DFT results

Task: estimate the a Pourbaix diagram (r2SCAN+U, with tabulated energies of ions and oxides) result for Li₂Co₂GeO₅ [#2] (pH: 7).
Answer: Gibbs free energy relative to the stable Pourbaix phases at 1.23 V and pH 7 0.25 eV atom⁻¹, fraction of non-O, non-H atoms dissolved or released as gas at pH 7 and 1.23 V 60 % and V(O-containing solid products)/V(parent) at pH 7, E = 1.23 V 0.7

Q: What does a Pourbaix diagram (r2SCAN, with tabulated energies of ions and oxides) give for ScRhSi₂ [#62] (pH: 7)?
A: The Gibbs free energy relative to the stable Pourbaix phases at 1.23 V and pH 7 is 6.49 eV atom⁻¹, the fraction of non-O, non-H atoms dissolved or released as gas at pH 7 and 1.23 V is 25 % and the V(O-containing solid products)/V(parent) at pH 7, E = 1.23 V is 1.6.

Task: estimate the a Pourbaix diagram (r2SCAN+U, with tabulated energies of ions and oxides) result for Sr6Ni2O9 [I4/m] (pH: 7).
Answer: Gibbs free energy relative to the stable Pourbaix phases at 1.23 V and pH 7 0.74 eV atom⁻¹, fraction of non-O, non-H atoms dissolved or released as gas at pH 7 and 1.23 V 100 % and V(O-containing solid products)/V(parent) at pH 7, E = 1.23 V 0.0

Q: What does a Pourbaix diagram (r2SCAN+U, with tabulated energies of ions and oxides) give for Al3CrO6 [R3] (pH: 7)?
A: The Gibbs free energy relative to the stable Pourbaix phases at 1.23 V and pH 7 is 0.11 eV atom⁻¹ and the fraction of non-O, non-H atoms dissolved or released as gas at pH 7 and 1.23 V is 25 %.